Computed values

crystal, symmetry, case, method, remark, result, experiment
C28H12F4N4O2S2, No. 2, at 4 GPa, HSE06+D3, -, calculated min. direct gap 0.821 eV, -
BaGaF6, No. 166, -, HSE06, -, calculated Eg (one spin channel) 9.68 eV, -
In3CrO6, No. 148, -, r2SCAN+U, -, T_Curie 5.6 K; magnetic ordering temperature in the mean-field approximation 7.2 K; TCW -4.9 K; magnon bandwidth 1.6 meV, -
double perovskite NaLaMgTeO6, -, -, r²SCAN, -, mass density 5.61 g/cm3; decomposition energy ΔEd (compound minus competing phases) -14 meV/atom; atomization energy per atom 5.02 eV per atom, -
Sc3Pt4In4, Immm, -, r²SCAN, -, ρλ along the worst axis 35.0 ×10⁻¹⁶ Ω m², -
Ca2Au5Sn, No. 107, -, r²SCAN, -, Vzz(Ca) 1.12 ×10²¹ V/m²; electric field gradient asymmetry η at the calcium nucleus 0.83; size of the Ca NMR quadrupolar coupling CQ 1.10 MHz; frequency of the uppermost Ca NQR line 0.219 MHz; Vzz(Sn) 3.75 ×10²¹ V/m²; electric field gradient asymmetry η at the tin nucleus 0.00, -
defect chalcopyrite HgGa2Se4, I-4, -, r2SCAN and r2SCAN+rVV10, -, static εr 12.3, -
AuSiF6, No. 2, -, r²SCAN, -, incompressibility 30 GPa, -
In31RuTe16S32, No. 8, (11-1) facet, r2SCAN+rVV10, -, surface energy 0.52 J/m2, -
CaZnOS, No. 186, -, HSE06, -, calculated smallest direct gap 4.04 eV; calculated band gap with SOC 4.02 eV, "band gap 4.27 eV (powder, diffuse reflectance), optical gap 4.5 eV (the peak of the host exciton's band, not its onset, at 10 K, by luminescence excitation spectroscopy, on a powder)"
NiThF6, No. 225, -, r2SCAN+U, -, volume per atom 19.0 Å³/atom, -
monoclinic HfO2, P21/c, Al on Hf's site next to Sr on Hf's site, PBE0, the host may rearrange around Al_Hf–Sr_Hf(-1), metastable transition level ε(-/2-) measured from the VBM 2.42 eV, -
ZrVAl, P4mm, -, r²SCAN, -, net spin moment 0.08 Bohr magnetons per atom, -
Sb2(SO4)3, No. 148, -, r²SCAN, -, hull distance 21 meV/atom; atomization energy per atom 4.19 eV per atom; mass density 3.30 g/cm3; formation energy with SOC -1.356 eV per atom, "Sb2(SO4)3 (P21/c): formation enthalpy -575.3 kcal/mol, or -1.467 eV/atom (298 K)"
Ru2Al2Co, R3m, -, BEEF-vdW, -, calculated VBM–CBM gap 0.00 eV, -
Cs2HgPb, No. 63, -, HSEsol, -, formation enthalpy -0.27 eV per atom, -